Computed values

## Ag2S in P4/nmm
HSE results
theoretical E_gap: 0.85 eV
measured: Ag2S (P21/c): band gap 0.92 eV (powder, diffuse reflectance spectroscopy)

## ZnLaGe in P-6m2
r²SCAN results
Zn–Ge nearest-neighbor distance: 2.46 Å
La–Zn nearest-neighbor distance: 3.31 Å

## LaPdPtSi in P4/nmm
r²SCAN results
Pt–Si nearest-neighbor distance: 2.40 Å
Pd–Si nearest-neighbor distance: 2.44 Å
La–Pt nearest-neighbor distance: 3.05 Å

## MoInScO6 in Pbcn, gap: HSE06, wavelength: 248, period: 100, width: 30, height: 150
r²SCAN with the gap of HSE06, with independent particles results
film refractive index at 248 nm: 2.52
248 nm k value of the film: 1.65